* uvarovite (Ca3Cr2O12Si3): r²SCAN bulk modulus 162 GPa [observed: bulk modulus = 165.2 GPa (uvarovite)]
* B2Mo2V [P4/mbm]: r²SCAN bulk modulus 306 GPa
* Mn5Si3-type Si3Y5: r²SCAN bulk modulus 75 GPa
* Ba3O9PtRuY [C2/m]: r²SCAN bulk modulus 119 GPa
* CuNb [Pm-3m]: PBEsol bulk modulus 186 GPa
* In2NiPdPt2Y2 [P3m1], (1,1) superlattice: MACE-MPA-0 (machine-learned potential) bulk modulus 103 GPa
* KSi4Y3 [Pmmn]: r²SCAN bulk modulus 48 GPa
* SrGeF6 (strontium hexafluorogermanate) [R-3]: r²SCAN bulk modulus 12 GPa
* NaWO3 [Im-3]: r²SCAN bulk modulus 157 GPa
* Li2O [Fm-3m]: PET-MAD, Reuss's bound at 300 K, on a structure that the potential relaxed and DFT didn't bulk modulus 86 GPa [observed: bulk modulus = 82 GPa (300 K, from elastic constants by inelastic neutron scattering)]
* Br6MgSn [R-3]: SevenNet-0 (machine-learned potential) bulk modulus 19 GPa
* CaZrBi [P4/nmm]: r2SCAN+rVV10 bulk modulus 61 GPa